First-principles data

TaKI3Cl3 (R3m) / r²SCAN+rVV10 / NN Ta–Cl separation: 2.36 Å / NN Ta–I separation: 2.75 Å / NN K–Cl separation: 3.43 Å
Al3Ga2N3P2 (R3m) / r²SCAN / E_f: -0.69 eV per atom
Ti5TaRu6 (Immm) / r²SCAN / interband part of Im ε(ω) at a photon energy of 0.5 eV: 23 / interband part of Im ε(ω) at a photon energy of 0.75 eV: 29 / interband part of Im ε(ω) at a photon energy of 1 eV: 21 / interband part of Im ε(ω) at a photon energy of 1.25 eV: 17 / interband part of Im ε(ω) at a photon energy of 1.5 eV: 19 / interband part of Im ε(ω) at a photon energy of 2 eV: 34
PbPdYb (P-62m) / r²SCAN / ρλ figure of merit along the worst transport axis: 21.4 ×10⁻¹⁶ Ω m²
cobalt blue (Al2CoO4) / HSE06 / maximum absolute local magnetic moment on Co (atomic-sphere integration): 2.51 μ_B [observed: ordered moment 2.4 μB (spinel, powder, for Co, 1.6 K, zero-field 59Co NMR with measured hyperfine coupling)]
Mg2GeSe4 (Pnma), Mg vacancy, site 4c at 0.23 0.25 0.5, in the growth that favours it most / r²SCAN with HSE06 band edges (remark: further charges may be stable) / defect formation energy at mid-gap: 1.18 eV
Ga4MgYb (P-6m2) / HSE06 + SOC / 300 K thermoelectric power (TEP) without doping: -10 μV K⁻¹ / 600 K thermoelectric power (TEP) without doping: -17 μV K⁻¹ / 900 K thermoelectric power (TEP) without doping: -22 μV K⁻¹
(101) BiKF4 surface (P4/mmm) / r²SCAN / surface energy γ: 0.27 J/m²
In3Cu (P2_1/m) / r²SCAN / Bader partial charge averaged over Cu sites: -0.40 e / Bader partial charge averaged over In sites: 0.13 e
Co2MnY2 (Immm) / PBEsol / magnetic moment: 0.59 μB/atom
HfAg2BaS4 (I222) / PBEsol / density: 5.712 g cm⁻³ / nearest-neighbor distance averaged over all atoms: 2.507 Å / cell parameter a: 6.456 Å / lattice parameter b: 7.223 Å / length of lattice vector c: 8.227 Å / mean S–neighbor distance (2 nearest neighbors): 2.406 Å
ScCuAuAl (F-43m) / r²SCAN / C11: 151 GPa / C12: 112 GPa / C44: 50.1 GPa
IrV2C (R3m), uniaxially strained by +1% along [11-20] / r²SCAN+SOC / calculated bandgap energy: 0.00 eV
Sn3Ti5Sc (P6_3/mcm) / r²SCAN / NN Ti–Sn separation: 2.71 Å / distance between nearest scandium atoms: 2.87 Å / distance between nearest titanium atoms: 2.87 Å
ordered ScSe0.5Te0.5 (C2/m) / TM / D(E) averaged from about 0.4 eV below to about 0.4 eV above E_F: 0.580 states/eV per atom
IrNi2Fe5 (I4/mmm) / r²SCAN + SOC / orbital moment of Ni for c-axis magnetisation: 0.061 μ_B / Ni orbital moment for magnetization along the a axis: 0.051 μ_B